We ran hybrid DFT (HSE06) on the Ag-S pair (Ag_{Zn}–S_{O}) in wurtzite zinc oxide (remark: shallow levels aren't counted) and found that its lowest stable charge state is -1 e. When CsNaTiO3 [Cmcm, no. 63] (calculated at 300 K) is calculated with DFT (r2SCAN), the size of cubic forces relative to harmonic forces in per cent for classical thermal motion is 17, the 100 × τ_4ph⁻¹/τ_total⁻¹ for heat-carrying modes is 11 and the wave-like tunneling share of κL in percent is 7. When CoW3(PO4)6 [R3, no. 146] is calculated with r²SCAN+U shifted to the HSE06 gap, the n⊥c (λ = 589 nm) is 1.92 and the n (E ∥ c, λ = 589 nm) is 1.85. We ran r²SCAN+rVV10 on 237Np Mössbauer spectroscopy of Tl2Np2ZrSe6 [C2/m, no. 12] and found that its Np Mössbauer isomer shift with respect to NpAl2 is 20 mm/s. When the Al-N pair (Al_{Ge}–N_{Ge}) in germanium-I is calculated with hybrid DFT (HSE06), the association energy for Al_{Ge}^{-} + N_{Ge}^{+} -> (Al_{Ge}-N_{Ge})^{0} (positive if bound) is 1.28 eV and the association energy for Al_{Ge}^{-} + N_{Ge}^{-} -> (Al_{Ge}-N_{Ge})^{2-} (positive if bound) is 0.90 eV. We ran r²SCAN with HSE06 band edges on antisite Cl on the O sublattice in PbFCl-type neodymium oxychloride (remark: further charges may be stable; 4f levels left out) and found that its E(+/0) - E_VBM is 5.47 eV and its E_CBM - E(+/0) is 0.60 eV. We ran DFT (r2SCAN) on Co2RuInN [P4/mmm, no. 123] and found that its main component Vzz of the EFG tensor at N is -1.01 ×10²¹ V/m², its EFG asymmetry parameter η at the N site is 0.00, its abs(CQ) for N is 0.498 MHz and its highest nuclear quadrupole resonance frequency of nitrogen is 0.373 MHz. When Nb2Co2GaBi [I-42d] is calculated with r²SCAN with spin–orbit coupling (remark: The undoped crystal's own electrons and holes change the coefficient by 10 μV/K or more up to 10¹⁹ per cm³ at 900 K, and the second set's often at heavier doping and lower temperature too. Those values hang on the gap, and on giving electrons and holes the same relaxation time. HSE06 gives these bands a gap of 1.25 eV), the intrinsic thermopower at 600 K with a scattering rate proportional to the density of states is 205 μV/K and the intrinsic thermopower at 900 K with a scattering rate proportional to the density of states is -86 μV/K. We ran hybrid DFT (HSE06) on Heusler ScCo2Sn (remark: doubtful) and found that its V/N is 16 Å3/atom. Experiment gives ScCo2Sn (Fm-3m) a volume of 14.81 Å³/atom (diffraction). We ran r²SCAN+rVV10 on PdTe2Se4 [Cmmm, no. 65] and found that its unscreened Drude plasma frequency ħω_p is 4.85 eV, its lowest unscreened intraband plasma energy over electric-field directions is 4.53 eV, its energy of the lowest plasmon mode is 18.38 eV, its localised surface plasmon Q factor (−ε1/ε2) for 633 nm light is 1.3, its absorptance averaged over the solar spectrum in the opaque limit is 22 % and its visible light transmittance of a 10 nm film is 27 %. When the (010) surface of MgNi5P2 [Immm] (6.4 Å film) is calculated with BEEF-vdW, the electron work function is 4.5 eV. We ran hybrid DFT (HSE06) on Co2FePtNi4Pd4 [P1, no. 1] and found that its total magnetic moment per atom is 1.1 μB per atom. When Cs2H2FI3 [Fmm2, no. 42] is calculated with rSCAN, the V/N is 40 Å3/atom. When C26H16N8O2 [P-1, no. 2] is calculated with r²SCAN+rVV10, the 11 component of the elastic stiffness tensor in Voigt notation is 16.2 GPa, the 12 component of the elastic stiffness tensor in Voigt notation is 9.7 GPa, the 13 component of the elastic stiffness tensor in Voigt notation is 8.7 GPa, the 22 component of the elastic stiffness tensor in Voigt notation is 23.5 GPa, the 23 component of the elastic stiffness tensor in Voigt notation is 19.5 GPa and the 33 component of the elastic stiffness tensor in Voigt notation is 27.7 GPa. We ran DFT (r2SCAN) on MgGa5 [Cm, no. 8] and found that its heat of formation is 0.0 eV/atom. We ran DFT (r2SCAN) on Cu3Sn [P63/mmc, no. 194] ((11-20) biaxial strain, ε = -1.5%) (remark: doubtful) and found that its ΔE vs. the undeformed cell is 3.013 meV per atom. We ran r²SCAN+rVV10 on CsKFeGeTe4 [I222, no. 23] and found that its computed band gap Eg is 0.3 eV. When SrCa2MnCl8 [P2/m, no. 10] is calculated with r²SCAN+U+rVV10, the electron DOS mass mde is 2.3 m0, the conduction band effective density of states Nc at 300 K is 8.5e+19 cm⁻³, the energy of the next same-spin conduction band above the lowest conduction band is 0.04 eV, the separation between the spin-up and spin-down conduction band minima is 0.12 eV, the mh* is 5.5 m0 and the effective hole mass for density of states calculations is 6.5 m0. When Pd3Te4 [R-3m, no. 166] is calculated with r²SCAN+rVV10, the average QTAIM atomic volume of Pd is 17.9 Å³ and the average QTAIM atomic volume of Te is 27.3 Å³. When Pd2NiSn [Fm-3m, no. 225] is calculated with DFT-PBEsol, the heat of formation is -0.3 eV/atom. We ran r²SCAN+U on Na3UCl7 [P1, no. 1] and found that its mh* at 17° from [1−11] is 21 m0 and its hole effective mass mh* at 20° from the b* axis is 41 m0. We ran DFT (r2SCAN) on CoNi3 [Pmm2, no. 25] and found that its fractional change in magnetic moment per fractional change in volume is 0.51 and its bulk modulus B is 223 GPa. We ran DFT (r2SCAN) on FeB-type manganese monoboride [Pnma, no. 62] (calculated at 600 K) (remark: metallic, and in good metals electrons carry most of the heat; by PBEsol, their part is 29 W/(m K) at 300 K; the lattice part leaves out scattering by electrons, so may be too high) and found that its a-axis phonon thermal conductivity κph is 25 W m-1 K-1, its κph ∥ b is 36 W m-1 K-1 and its κph ∥ c is 30 W m-1 K-1. When Mn2Ir [C2/m] is calculated with DFT (LDA), the DOS near EF (about ±0.2 eV) is 0.993 states/eV per atom. We ran revTPSS on RuSb [Pnma] (+2.4% biaxial strain in the (010) plane) and found that its DOS near EF (about ±0.2 eV) is 0.817 states/eV per atom. When Cl on Se's site in GaSe [P-6m2] (site 2g at 0 0 0.35, in the growth that favours it most) is calculated with r²SCAN+rVV10 with HSE06 band edges, the E_f(q = +1, EF = E_VBM) is 0.29 eV, the E_f(q = 0, EF = E_VBM) is 1.41 eV and the E_f(q = -1, EF = E_VBM) is 2.58 eV. When Sr2CoZnO2S2 [P3m1, no. 156] is calculated with HSE06+BSE, the lowest direct exciton binding energy is 2.230 eV and the energy of the lowest optically active exciton is 2.619 eV. When mobile electrons in tantalum nickel sulfide [Cmcm, no. 63] is calculated with r²SCAN with spin–orbit coupling (remark: The undoped crystal's own electrons and holes change the coefficient by 10 μV/K or more up to 10²⁰ per cm³ at 300 K, up to 10²⁰ at 600 K and up to 10²¹ at 900 K, and the second set's often at heavier doping and lower temperature too. Those values hang on the gap, and on giving electrons and holes the same relaxation time. r2SCAN usually makes a gap too narrow. HSE06 gives these bands a gap of 0.46 eV), the Seebeck coefficient at 600 K and a carrier concentration of 1e+18 cm⁻³ is -12 μV/K, the Seebeck coefficient at 600 K and a carrier concentration of 1e+19 cm⁻³ is -15 μV/K, the Seebeck coefficient at 600 K and a carrier concentration of 1e+20 cm⁻³ is -42 μV/K and the Seebeck coefficient at 600 K and a carrier concentration of 1e+21 cm⁻³ is -81 μV/K. We ran DFT (r2SCAN) on Ti-Zr-B-Si glass (27 at.% Zr, 20 at.% B and 16 at.% Si, balance Ti) (remark: a learned potential made the glass; this method failed its lab check) and found that its κe + κL at 100 K is 1.58 W m-1 K-1, its κe + κL at 150 K is 2.23 W m-1 K-1, its κe + κL at 200 K is 2.84 W m-1 K-1, its κe + κL at 250 K is 3.43 W m-1 K-1, its κe + κL at 400 K is 5.18 W m-1 K-1 and its κe + κL at 500 K is 6.38 W m-1 K-1. We ran hybrid DFT (HSE06) on NaIrTe2 [P63/mmc] and found that its computed min. direct gap is 1.291 eV. When the O-S pair (O_{C}–S_{C}) in diamond (carbon) is calculated with hybrid DFT (HSE06) (remark: O_C–S_C(-2) has rearranged away from the named sites), the association energy for O_{C}^{2-} + S_{C}^{0} -> (O_{C}-S_{C})^{2-} (positive if bound) is 5.99 eV. When MgPt2 [Fd-3m, no. 227] is calculated with DFT (LDA), the DOS near EF (about ±0.2 eV) is 0.674 states/eV per atom.